body-centered cubic V, pressure: 6 GPa | PBEsol | volume 12.6 Å³/atom [experiment: V (Im-3m) at ambient pressure: volume 13.94 Å³/atom (diffraction)]
zinc blende BP, -1% uniaxial strain parallel to [111] | LDA | energy relative to the unstrained cell 1.536 meV/atom | uniaxial stress, positive in tension -4.376 GPa